Within rev-vdW-DF2, PdHg2F4 (Immm, #71) is found to have an enthalpy of formation of -1.2 eV/atom.

lutetium arsenate (LuAsO4) (I41/a, #88) was studied in r2SCAN+rVV10, where its density equals 7.83 g/cc and its atomization energy per atom equals 5.82 eV/atom.

Within DFT (r2SCAN), WGaCs3O6 (P2, #3) is found to have a high-frequency dielectric constant ε∞ of 2.80, a lowest optical phonon frequency ω_opt(Γ) of 18 1/cm and a maximum zone-center phonon frequency with LO-TO splitting of 940 1/cm.

Within r2SCAN+rVV10, La2Br (P-3m1, #164) is found to have a volume per atom of 37 A^3/atom.

ZnCo7 (Im-3m, #229) (double counting: fixed, kelvin: 600) was studied in PBEsol+DMFT at 600 K with a fixed double counting, paramagnetic, where its DMFT bandgap Eg in the PM phase equals 0.0 eV, its mass renormalisation factor within DMFT equals 3.5, its DMFT electronic specific heat coefficient per formula unit equals 291.6 mJ/(mol K²), its maximum persistent local magnetic moment along one axis in the paramagnetic state (DMFT) equals 1.3 μ_B and its maximum DMFT instantaneous local moment √⟨m_z²⟩ equals 1.75 μ_B.

BaB2O4 (Pbca) was studied in DFT (r2SCAN), where its volume per atom equals 14 A^3/atom. When BaB2O4 (R3c) is measured, the volume is 13.73 Å³/atom (293 K, diffraction).

La4PSe3 (I4/mmm, #139) was studied in DFT (r2SCAN), where its r2SCAN plasma frequency equals 4.58 eV, its line resistivity at 8 nm linewidth and 300 K (square cross-section, r2SCAN) equals 32.7 μΩ·cm, its electrical resistivity due to phonon scattering at 77 K, calculated with Ziman's formula and the r2SCAN functional equals 3.65 μΩ·cm, its temperature coefficient of the phonon-limited resistivity at 300 K in r2SCAN equals 0.35 % per K, its Drude momentum relaxation time at T = 300 K calculated with r²SCAN equals 11.5 fs and its resistivity anisotropy ρ_max/ρ_min (r2SCAN) equals 1.38.

Within DFT (PBE), fluorite-type strontium chloride is found to have a volume per atom of 29 A^3/atom. Experiment gives it a volume of 28.30 Å³/atom (diffraction).